First-principles data

Q: What does evGW0@r2SCAN give for rhombohedral Al4InN2P3 (R3m, no. 160) (+2% biaxial strain in the (0001) plane)?
A: The computed bandgap is 1.05 eV.

Task: estimate the r2SCAN with HSE06 band edges result for VB2 on AlN(000-1) (remark: this method failed its lab check).
Answer: E_c − E_F at the interface 2.40 eV and E_F − E_v at the interface 3.21 eV

Task: estimate the r2SCAN and r2SCAN+rVV10 result for orthorhombic InLa3S6 (Cmc21, no. 36) (remark: signs depend on the cell's orientation).
Answer: r33^ion 1.43 pm/V, r13^ion -0.67 pm/V, r23^ion -0.57 pm/V, r51^ion -0.51 pm/V and r42^ion -0.48 pm/V

Q: What does r2SCAN meta-GGA give for orthorhombic Ni4P4Sc3 (Immm, no. 71) (remark: metallic, and in good metals electrons carry most of the heat)?
A: The Pugh's ductility index (B/G) is 1.64, the longitudinal speed of sound is 7.25 km s⁻¹, the transverse sound velocity is 4.20 km s⁻¹, the Debye sound velocity v_D is 4.66 km s⁻¹, the Debye temperature (Θ_D) is 586 K and the minimal lattice thermal conductivity (k_min) is 1.5 W/m·K.

Task: estimate the r2SCAN+rVV10 result for monoclinic Ba2BrCClN2 (Cm, no. 8).
Answer: average volume per atom 25.4 A^3/atom

Task: estimate the GGA-PBEsol result for hexagonal C3Nb2Ta (P-62c, no. 190).
Answer: DOS within ~0.4 eV of E_F 0.601 states/eV per atom, G_VRH 88.39 GPa, Young's modulus (Voigt–Reuss–Hill average) 239.0 GPa, highest zone-center phonon frequency of the computed cell 795.2 cm⁻¹, Poisson's ratio (Hill) 0.352 and polycrystalline longitudinal elastic wave velocity v_l 6.428 km s⁻¹

Task: estimate the r2SCAN meta-GGA result for monoclinic GdIn3S6 (P21/m, no. 11).
Answer: magnetic moment 0.70 μB/atom

Task: estimate the r2SCAN with HSE06 band edges result for sulfur-site phosphorus (P_S) in monoclinic hexaindium heptasulfide (P21/m, no. 11) (site 2e at 0.24 0.25 0.23, in the growth that favours it most) (remark: further charges may be stable).
Answer: E_form (E_F at midgap) 0.59 eV

Q: What does r2SCAN meta-GGA give for trigonal LaO6ScTe (P-31c, no. 163) (at 600 K)?
A: The phonon frequency below which 50% of the heat is carried is 63 cm⁻¹ and the phonon frequency below which 90% of the heat is carried is 299 cm⁻¹.

Q: What does PBE0 give for F on O's site next to interstitial O in α-Al2O3 (R-3c) (remark: the host may rearrange around F_O–O_i(+1); F_O–O_i(-1) has rearranged away from the named sites)?
A: The E(+1/-1) - E_VBM is 3.04 eV.

Task: estimate the DFT-LDA result for orthorhombic ordered Mo0.5W1.5IrNi (Fmm2, no. 42) (remark: doubtful: it includes the strain energy of another functional's geometry).
Answer: enthalpy of formation -0.14 eV atom⁻¹

Task: estimate the r2SCAN meta-GGA result for HP3-silicon(IV) sulfide (remark: signs depend on the cell's orientation).
Answer: piezoelectric coefficient d14 0.3 pC/N and piezoelectric coefficient d36 9.0 pC/N

Q: What does r2SCAN meta-GGA give for YZn9Al2 (I41/amd)?
A: The L* value is 88, the a* value is 0.00, the yellowness (b*) is -1 and the CIELAB chroma C* is 1.

Task: estimate the r2SCAN meta-GGA result for tetragonal ordered Cd0.25Hg0.25Zn0.5S (I-42m, no. 121) (-1% uniaxial strain along [001]).
Answer: E_strained − E_unstrained 0.349 meV per atom and σ_uniaxial (tensile > 0) -0.440 GPa

Task: estimate the r2SCAN meta-GGA result for Fe3InSn2 (P6/mmm).
Answer: bulk modulus K 98 GPa

Q: What does r2SCAN with spin–orbit coupling give for n-type conduction in α-trizinc diphosphate (C2/c, no. 15)?
A: The Seebeck coefficient (1e+18 cm⁻³ doping, 300 K) is -392 μV K⁻¹, the Seebeck coefficient (1e+19 cm⁻³ doping, 300 K) is -202 μV K⁻¹ and the Seebeck coefficient (1e+20 cm⁻³ doping, 300 K) is -64 μV K⁻¹.

Task: estimate the r2SCAN+U+rVV10 result for trigonal Br7Mo3Se (P3m1, no. 156).
Answer: effective mass of electrons 1.20 m_0

Task: estimate the r2SCAN meta-GGA result for monoclinic In4La2Y3 (P21/c, no. 14).
Answer: electric field gradient V_zz at La 4.96 ×10²¹ V/m², lanthanum electric field gradient (EFG) asymmetry parameter 0.28, magnitude of the La quadrupole coupling constant 24.7 MHz and highest La NQR frequency 5.25 MHz

Q: What does HSE06 hybrid DFT give for rhombohedral Cl6Na2PuTl (R3, no. 146)?
A: The computed direct gap E_g^dir is 3.68 eV.

Q: What does r2SCAN meta-GGA give for orthorhombic caesium tungstate (Pnma, no. 62)?
A: The enthalpy of formation is -2.38 eV atom⁻¹.

Q: What does r2SCAN with spin–orbit coupling give for rhombohedral NiSi64 (R-3m, no. 166)?
A: The valence-band spin splitting Δ_v is 0.00 meV, the α (VB spin splitting) is 0.00 eV Å, the conduction band spin-splitting energy is 0.00 meV and the coefficient α of the linear-in-k spin splitting in the conduction band is 0.00 eV Å.

Q: What does r2SCAN meta-GGA give for tetragonal CeHRuSi (P4/nmm, no. 129)?
A: The largest sphere-integrated spin magnetic moment is 0.84 μ_B.
As measured, it has an ordered moment of 1.68 μB (for Ce, 1.5 K, neutron powder diffraction).

Q: What does r2SCAN meta-GGA give for tetragonal Hf8In (I4/mmm, no. 139)?
A: The C_abs/V of a small sphere in water (400–700 nm) is 16 μm²/μm³ and the C_abs/V of a small sphere in water (700–1350 nm) is 4.5 μm²/μm³.

Q: What does r2SCAN meta-GGA give for tetragonal As3Ba2Pt7Sc (I-4m2, no. 119)?
A: The computed band gap including spin-orbit coupling is 0.00 eV.